| Crystal | Space group | Case | experiment | Functional | Remark | Result |
|---|---|---|---|---|---|---|
| monolayer PtTeS stacked on monolayer PtTe2 | - | - | - | r2SCAN+rVV10 with HSE06 band edges | unreliable, as it has next to no gap; this method failed a lab check: barrier for holes | valence-band offset (PtTe2 minus PtTeS) 1.324 eV |
| GaCdZr4 | I422, #97 | under uniaxial strain of -1% in the [110] direction | - | HSE06 | - | volume per atom 21.4 Å³ per atom |
| MgHg3SSe2Te | Cm | +2.4% biaxial strain in the (100) plane | - | mBJ | - | calculated Eg^dir 0.805 eV |
| magnesiotaaffeite-2N'2S (Al8BeMg3O16) | - | - | volume 9.17 Å³/atom (diffraction) | r2SCAN | - | volume per atom 9.1 Å³ per atom |
| ZrCaK2Se4 | P2/m, #10 | - | - | r2SCAN+rVV10 shifted to the HSE06 gap | - | calculated excess of the optical onset over the energy gap 0.22 eV; photon energy hν at the 10 per micron onset of direct absorption 2.90 eV; absorption coefficient at 589 nm from direct transitions 2.5 per μm; limiting efficiency of a 0.5-micrometre-thick solar cell based on the direct absorption spectrum 23.3 % |
| ScHfRh | P4/nmm | - | - | r2SCAN | - | real part of the dielectric constant at a wavelength of 633 nm 1.7; imaginary dielectric function ε2(633 nm) 19 |
| triclinic copper tungstate | - | - | highest zone-centre phonon 906 cm⁻¹ (single crystal, Raman scattering) | HSE06 | - | highest Γ-point phonon frequency without LO–TO splitting (HSE06) 938 cm^-1; integrated molar absorption coefficient of the strongest IR line at the HSE06 level 1232 km/mol per formula unit; summed intensity of all IR-active modes per unit volume with the HSE06 hybrid functional 87.54 km/mol per Å³; HSE06 intensity of the strongest IR band as a share of the total IR intensity 21 % |
| BaGeAs2O8 | C2/m, #12 | - | - | r2SCAN | - | hole effective mass along the b axis 1.2 m0; hole effective mass mh* at 13° to the [10−1] axis 3.5 m0; hole effective mass mh* at 11° to the [101] axis 40 m0 |
| Au (111) deposited on Te2O5 (001) | - | - | - | r2SCAN+rVV10 | - | smallest cross-interface atomic separation 2.28 angstrom; interface dipole -0.0194 eV |
| Au2V | Cmcm, #63 | under biaxial strain of +3.6% in the (010) plane | - | PBEsol | - | DOS near EF (about ±0.4 eV) 0.948 states/eV per atom; largest local magnetic moment (spin contribution) 1.983 μB; elastic strain energy 39.22 meV per atom; direction-averaged in-plane stress σip (positive for tension) 9.863 GPa |
| Li3Cu7 | C2/m | - | - | vdW-DF | doubtful: it includes the strain energy of another functional's geometry | ΔHf -0.04 eV/atom |
| Zr4InSiC2 | P-6m2 | - | - | HSE03 | - | calculated E_gap 0.00 eV |
| Ta3TeI7 | P63mc, #186 | sheet, thickness of 2 layers | - | rVV10 | - | cleaving energy 0.40 J m⁻² |
| BiLaCa2O6 | P21/c, #14 | - | - | r2SCAN | has imaginary modes; without LO-TO splitting | highest optical phonon frequency at Γ 627 cm^-1 |
| Hf2NiO5 | Cmcm, #63 | - | - | r2SCAN+U | - | volume per atom 13.2 Å³ per atom |
| GaCrIr2 | I4/mmm, #139 | - | - | r2SCAN | - | volume per atom 13.7 Å³ per atom |
| Al3BeZr2 | P63/mmc, #194 | - | - | r2SCAN | - | net magnetization 0.00 μ_B/atom |
| ordered LaPd2Sb0.5As1.5 | P-4m2, #115 | - | - | r2SCAN | - | real part of the dielectric constant at a wavelength of 633 nm 3.0; imaginary dielectric function ε2(633 nm) 13 |
| V2Bi4O11 | P-1, #2 | Cl_O, Wyckoff 2i, at 0.02 0.76 0.49 in direct coordinates | - | r2SCAN with HSE06 band edges | further charges may be stable | zero-phonon transition energy for hole capture by the q = 0 defect 2.76 eV; reorganisation energy λ for hole capture by a centre of charge 0 0.72 eV; ⟨ħω⟩ (h⁺ capture, initial q = 0) 77 meV; classical barrier height Eb for nonradiative h⁺ capture at q = 0 1.45 eV; vertical emission energy for radiative hole capture by the 0 state 2.04 eV; emission linewidth at 300 K for hole capture by the 0 charge state 0.58 eV |
| ordered Rb0.5K0.5AlSn | P4mm, #99 | - | - | r2SCAN | - | average net Bader charge per Rb atom 0.70 e; average net Bader charge per K atom 0.74 e; average net Bader charge per Al atom 0.80 e; average net Bader charge per Sn atom -1.51 e |
| ZnCuPd2 | P4/mmm, #123 | - | - | r2SCAN | - | abs(CQ) for Cu 3.54 MHz; highest Cu NQR frequency 1.77 MHz; principal EFG component Vzz at the Zn site -0.48 ×10²¹ V/m²; electric field gradient asymmetry η at the zinc nucleus 0.00; abs(CQ) for Zn 1.42 MHz; highest Zn NQR frequency 0.426 MHz |
| HgLiCsTe2 | I-4m2, #119 | Li_Hg, in the growth regime where the defect forms most readily | - | r2SCAN+rVV10 with HSE06 band edges | further charges may be stable | ΔEf(q = +1) with the Fermi energy at the VBM 0.59 eV; ΔEf(q = -1) with the Fermi energy at the VBM 0.69 eV |
| C16H8Br2As2O2 | P21/c, #14 | - | - | MACE-MPA-0+D3(BJ) (machine-learned potential) | doubtful: the cells may differ in a second way, such as a distortion that only some of them made, so their differences needn't come from the stated change | volume per atom 13.6 Å³ per atom |
| SnO2 (101) on a Ca2SnO4 (010) substrate, fit 3 | - | - | - | r2SCAN+rVV10 with HSE06 band edges | - | valence-band offset (SnO2 minus Ca2SnO4) -0.187 eV; conduction-band offset (SnO2 minus Ca2SnO4) -1.81 eV |
| PtErSi | Pnma, #62 | - | - | r2SCAN | - | plasma energy 4.22 eV; rms band velocity at the Fermi level 5.66 ×10⁵ m/s; electrical resistivity times electron MFP 16.5 ×10⁻¹⁶ Ω m²; minimum plasma energy ħω_p 3.49 eV; largest intraband plasma frequency 5.19 eV; product of bulk resistivity and mean free path (ρ0λ) along the optimal axis 10.5 ×10⁻¹⁶ Ω m² |
| ordered Ba1.5Sr0.5NiPO6 | P-4m2, #115 | - | - | PBEsol+DMFT | - | maximum long-time d-shell magnetic moment in the paramagnetic phase 2.850 μB; max. instantaneous d moment 2.874 μB |
| WC-type molybdenum mononitride | - | [1-100]–[11-20] shear strain: +1.5% | - | PBEsol | - | lowest zone-centre optic mode frequency (negative when imaginary) 506.9 cm^-1 |
| BaRhPdSn2 | P4/nmm | - | - | r2SCAN | - | bulk resistivity at room temperature 26.0 μΩ·cm |
| Sn3As4 | P-43m, #215 | - | - | TPSS | - | volume per atom 28.2 Å³ per atom |
| AlRbCs2Sb2 | Ibam, #72 | - | - | r2SCAN+rVV10 | - | shear modulus μ 7.7 GPa; tensile modulus 19.5 GPa; Poisson's coefficient ν 0.27; volumetric mass density 4.11 g/cm^3; hydrostatic bulk modulus 13.5 GPa; universal anisotropic index 1.1 |
| EuCsSiS4 | P212121, #19 | - | - | HSE06 | - | calculated direct band gap 1.10 eV |
| WZ indium arsenide | - | Ni_In | - | r2SCAN+rVV10 with HSE06 band edges | - | number of unpaired electrons in the 0 charge state 3; number of unpaired electrons in the -1 charge state 2 |